{"compound": "delafossite CoCuO2", "space_group": "R-3m", "method": "r2SCAN+U", "static relative permittivity": 10.7}
{"compound": "LiSCN", "space_group": "Cmcm", "method": "r2SCAN+rVV10", "static relative permittivity": 5.5}
{"compound": "CaB2O4(I)", "method": "HSE06", "static relative permittivity": 7.4}
{"compound": "RbBr2", "space_group": "I4/mmm", "method": "r2SCAN+rVV10", "static relative permittivity": 10.7}
{"compound": "TiTh2CrN6", "space_group": "R3", "method": "r2SCAN", "static relative permittivity": 74.1}
{"compound": "InIrVLi", "space_group": "F-43m", "method": "r2SCAN", "static relative permittivity": 57.9}
{"compound": "Al5P3As2", "space_group": "I-4m2", "system": "-1.5% biaxial strain in the (110) plane", "method": "PBEsol", "static relative permittivity": 10.8}
{"compound": "RaLiBr3", "space_group": "I4/mcm", "method": "r2SCAN+rVV10", "static relative permittivity": 12.3}
{"compound": "Al2ZnO4 spinel", "space_group": "Fd-3m", "method": "PBE", "static relative permittivity": 9.3, "expt.": "static permittivity 8.5 (microwave dielectric measurement)"}
{"compound": "cubic In2ZnS4", "space_group": "Fd-3m", "method": "r2SCAN+rVV10", "static relative permittivity": 12.6}
{"compound": "InScBi2O6", "space_group": "R3", "method": "r2SCAN", "static relative permittivity": 34.0}
{"compound": "Ba2Bi2O2S3", "space_group": "C2/m", "method": "r2SCAN", "static relative permittivity": 86.9}
{"compound": "Li5NaSb2", "space_group": "P3m1", "method": "PBEsol", "static relative permittivity": 12.9}
{"compound": "TiNF", "space_group": "Pmmn", "method": "r2SCAN+rVV10", "static relative permittivity": 118.5}
{"compound": "rhombohedral LaOF", "space_group": "R-3m", "method": "r2SCAN", "static relative permittivity": 11.6}
{"compound": "LuYO3", "space_group": "R3c", "method": "PBEsol", "static relative permittivity": 15.2}
{"compound": "tetragonal TiPbO3", "system": "-2% biaxial strain in the (001) plane", "method": "PBEsol", "remark": "doubtful", "static relative permittivity": 39.9, "expt.": "unstrained TiPbO3 (perovskite, P4mm): static permittivity 200 (approximate value)"}
{"compound": "HfPtSi", "space_group": "F-43m", "method": "PBEsol", "static relative permittivity": 19.1}
{"compound": "MgSrF4", "space_group": "Cmc21", "method": "r2SCAN", "static relative permittivity": 10.2}
{"compound": "Sr2H3I", "space_group": "P-3m1", "method": "PBE", "static relative permittivity": 12.6}
{"compound": "CaCdBr4", "space_group": "P2/m", "system": "+3% uniaxial strain along [001]", "method": "PBE+D3(BJ)", "static relative permittivity": 7.2}
{"compound": "CuAlCl4", "space_group": "P-42c", "method": "r2SCAN", "static relative permittivity": 4.5}
{"compound": "BiLi3", "space_group": "P63/mmc", "method": "PBEsol", "remark": "doubtful", "static relative permittivity": 14.3}
{"compound": "alpha-cristobalite SiO2", "system": "+3.6% biaxial strain in the (001) plane", "method": "PBEsol", "static relative permittivity": 3.9, "expt.": "unstrained SiO2 (cristobalite, P41212): static permittivity 3.81 (ceramic, microwave frequency)"}
{"compound": "wurtzite GaN", "space_group": "P63mc", "system": "+2.4% biaxial strain in the (11-20) plane", "method": "PBEsol", "static relative permittivity": 11.1, "expt.": "unstrained GaN (wurtzite, P63mc): static permittivity 8.9 (298 K)"}
{"compound": "KAs4O6I", "space_group": "P6/mmm", "method": "r2SCAN+rVV10", "static relative permittivity": 10.1}
{"compound": "chalcopyrite MgSiN2", "system": "+1.5% biaxial strain in the (001) plane", "method": "PBE", "static relative permittivity": 9.5, "expt.": "unstrained MgSiN2 (Pna21): static permittivity 9.5 (powder)"}
{"compound": "B2O3", "space_group": "Fdd2", "method": "r2SCAN", "static relative permittivity": 3.9, "expt.": "B2O3 (amorphous): static permittivity 3.2 (trace sodium oxide impurity)"}
{"compound": "SnSi2GeO8", "space_group": "P2", "method": "PBEsol", "static relative permittivity": 14.4}
{"compound": "NbNaO2", "space_group": "P63/mmc", "method": "PBEsol", "static relative permittivity": 10.8}
{"compound": "In2ScYN4", "space_group": "Pmm2", "method": "PBE", "static relative permittivity": 66.2}
{"compound": "SnSiO4", "space_group": "Cmmm", "system": "-1% biaxial strain in the (001) plane", "method": "PBEsol", "static relative permittivity": 12.8}